compound	symmetry	system	measured	functional	remark	result
monoclinic BaSr2Mn2Si4O14	C2	-	-	r²SCAN+U and HSE06	-	44 component of the elastic stiffness tensor in Voigt notation 57.7 GPa; 55 component of the elastic stiffness tensor in Voigt notation 59.5 GPa; 66 component of the elastic stiffness tensor in Voigt notation 15.8 GPa; 15 component of the elastic stiffness tensor in Voigt notation -2.9 GPa; 25 component of the elastic stiffness tensor in Voigt notation -5.8 GPa; 35 component of the elastic stiffness tensor in Voigt notation -1.0 GPa
trigonal Ni2ZnIn2	P-3m1	-	-	r2SCAN meta-GGA	-	shortest Ni–Zn distance 2.52 Å; shortest Ni–In distance 2.56 Å
orthorhombic BiCuO4	Cmmm	-1% biaxial strain parallel to (001)	-	HSE06 hybrid DFT	-	lowest zone-center optical phonon frequency (negative if imaginary) -400.7 1/cm
Zn(OH)2	P212121	at 300 K	-	r2SCAN meta-GGA	-	phonon frequency below which 50% of the heat is carried for a grain size of 100 nm 54 1/cm; phonon frequency below which 90% of the heat is carried for a grain size of 100 nm 106 1/cm
wurtzite BN	-	(21-30) face	-	r²SCAN+rVV10	-	surface energy γ 2.68 J/m2
triclinic C4H6ClLiO6	P-1	positive charge carriers (holes)	-	r²SCAN+SOC	The holes are so heavy that they may hop rather than move in bands, which the calculation assumes	maximum PF/τ at 300 K 3.8 ×10¹⁰ W/(m K² s); maximum PF/τ at 600 K 3.1 ×10¹⁰ W/(m K² s); maximum PF/τ at 900 K 2.5 ×10¹⁰ W/(m K² s)
tetragonal LiMnO2	I41/a	-	LiMnO2 (Pmmn): ordered moment 3.69 μB (for Mn, at 11 K, by neutron diffraction, on a powder)	r²SCAN+U	-	largest atomic magnetic moment 3.31 μ_B; magnetic polarization J 0.00 T; energy advantage of parallel spin alignment over the best alternative arrangement -24 meV per magnetic atom
LiTa0.75Nb0.25O3	R3c	disordered solid solution	undoped LiNb0.25Ta0.75O3 (alloy, R3c): band gap 4.18 eV (diffuse reflectance)	HSE06 hybrid DFT	-	calculated energy gap including spin-orbit interaction 5.13 eV; calculated Eg^dir 5.19 eV; calculated bandgap bowing coefficient b 0.93 eV; bowing parameter b (with SOC) 0.70 eV
Ni12IrZn3	P4/mmm	-	-	r2SCAN meta-GGA	-	bulk elastic modulus 205 GPa
monoclinic Ca3CePu2N6	C2/m	-	-	r2SCAN meta-GGA	-	valence-band effective DOS at 300 K 1.1e+20 cm^-3; spacing between the uppermost valence band and the next one of like spin 0.15 eV; E_VBM − E_VBM(opposite spin) 1.17 eV
monoclinic RuAsSe	P21	(100) face, thickness t = 11.2 Å	-	HSE06 hybrid DFT	-	calculated direct band gap 0.791 eV
ZnAl2O4 spinel	Fd-3m	-	-	r2SCAN meta-GGA	-	bulk/shear modulus ratio 1.93; longitudinal elastic wave velocity (vl) 8.82 km s⁻¹; speed of sound (transverse waves) 4.88 km s⁻¹; vm 5.44 km s⁻¹; Debye temperature θD 766 K; amorphous limit of the lattice thermal conductivity 2.3 W m⁻¹ K⁻¹
monoclinic SrBiAuSe3	P21/m	-	-	r²SCAN+rVV10	-	unscreened Drude ħω_p 1.52 eV; minimum unscreened ħω_p over polarizations 0.13 eV; lowest plasmon energy ħω_pl 14.99 eV; solar-weighted absorptance of an optically thick sample 66 %; visible transmittance T_vis at a film thickness of 10 nm 45 %; spectral width of the hyperbolic regime 0.00 eV
cubic TaIrNi4	F-43m	-	-	HSE06 hybrid DFT	-	maximum phonon frequency at Γ (simulation cell) 428.8 1/cm; ν_VRH 0.305; longitudinal sound speed in the polycrystalline material 5.566 km s⁻¹; transverse sound velocity vt of the polycrystalline aggregate 2.948 km s⁻¹; Debye temperature (elastic) 430.2 K
ScRhF6	R-3	-	-	r2SCAN meta-GGA	-	shear modulus 29.7 GPa; Young's modulus 65.0 GPa; Poisson's ratio ν 0.09; volumetric mass density 4.11 g/cc; B 21.9 GPa; elastic anisotropy (universal index) 4.4
triclinic IrTe8I5	P-1	-	-	r²SCAN+rVV10	-	5p orbital population per I atom (occupied states) 5.3; normalized first moment of the occupied I 5p projected density of states about the VBM -1.77 eV
cuprite cuprous oxide (110) with a tetragonal InGaAs2(100) [zincblende (110)] overlayer	-	-	-	r²SCAN+rVV10	-	shortest nearest-neighbour distance across the interface 2.27 Å
monoclinic Y4BiTeSe2	P2/m	-	-	r²SCAN+rVV10	-	worst-axis resistivity scaling figure of merit ρ0 × λ 36.0 ×10⁻¹⁶ Ω m²
HgGaCl3	P21	-	-	r²SCAN+rVV10	-	volume per atom 25.3 Å³/atom
PbGe4SiN8	I-4	-1.6% uniaxial strain along [001]	-	HSE06 hybrid DFT	-	mean transverse strain ε_trans 0.581 %
monoclinic RuSe2	C2/m	under +2.4% shear between [001] and [010]	-	rVV10	-	lowest zone-center optical phonon frequency (negative if imaginary) 96.98 1/cm
tetragonal BaPd2Ge2	I4/mmm	-	-	r2SCAN meta-GGA	-	volume per atom 22.3 Å³/atom
monoclinic LaGeN2	C2/c	-	-	r²SCAN shifted to the HSE06 gap	-	calculated onset energy in excess of the band gap Eg 0.12 eV; direct absorption onset at α = 10 μm⁻¹ 3.01 eV; 589 nm absorption coefficient due to k-conserving transitions 0.00 per μm; η_max of an ideal 0.5 μm thick solar cell (direct transitions only) 16.0 %
tetragonal SnGe2Si	I-42d	-	-	r2SCAN meta-GGA	-	Sn-projected mean phonon frequency 134 1/cm; Ge-projected mean phonon frequency 182 1/cm; Si-projected mean phonon frequency 324 1/cm
orthorhombic ScRuPdAl	Pmmm	-	-	r2SCAN meta-GGA	-	intensity reflection coefficient at 450 nm 46 %; intensity reflection coefficient at 550 nm 53 %; intensity reflection coefficient at 633 nm 53 %; intensity reflection coefficient at 650 nm 53 %
tetragonal Ca2AgAl7	P4mm	Li_Ag, on 1 of 4 sublattice sites	-	r2SCAN meta-GGA	-	cell parameter a 4.202 Å; c lattice constant 11.66 Å; average of the 5 shortest interatomic distances from the doping site 2.635 Å; relative variation of the volume per atom -0.011 %
Hf7SnO16	P1	O vacancy	-	the study of a defect in HSE06 (with r²SCAN's lattice and size correction)	-	donor level below the CBM (HSE06) 2.36 eV; depth of the deepest anion vacancy level from the nearest band edge (HSE06) 2.36 eV
tetragonal Pd6AuZn	P4/mmm	-	-	r2SCAN meta-GGA	-	unscreened Drude ħω_p 5.91 eV; minimum unscreened ħω_p over polarizations 5.77 eV; −ε1/ε2 at 633 nm 0.59; solar-weighted absorptance of an optically thick sample 30 %; visible transmittance T_vis at a film thickness of 10 nm 26 %; spectral width of the hyperbolic regime 0.00 eV
tetragonal Li4LaPd2	P42/mnm	(110) face	-	RPBE	-	E_ads(H) from RPBE -0.26 eV
Ti3O5(SeO3)	P1	holes	-	r²SCAN+SOC	-	Seebeck coefficient at 600 K and a carrier concentration of 1e+18 cm⁻³ 764 μV K⁻¹; Seebeck coefficient at 600 K and a carrier concentration of 1e+19 cm⁻³ 565 μV K⁻¹; Seebeck coefficient at 600 K and a carrier concentration of 1e+20 cm⁻³ 367 μV K⁻¹; Seebeck coefficient at 600 K and a carrier concentration of 1e+21 cm⁻³ 170 μV K⁻¹
orthorhombic In4Te3	Pnnm	-	-	G₀W₀@r²SCAN (with r²SCAN's spin-orbit coupling added)	-	calculated smallest direct gap from G0W0 with spin-orbit coupling 0.55 eV; calculated difference between the direct and fundamental band gaps (G0W0+SOC) 0.00 eV
cubic silicon(111) with a tetragonal niobium phosphide (001) overlayer	-	-	-	r²SCAN+rVV10	-	shortest nearest-neighbour distance across the interface 2.54 Å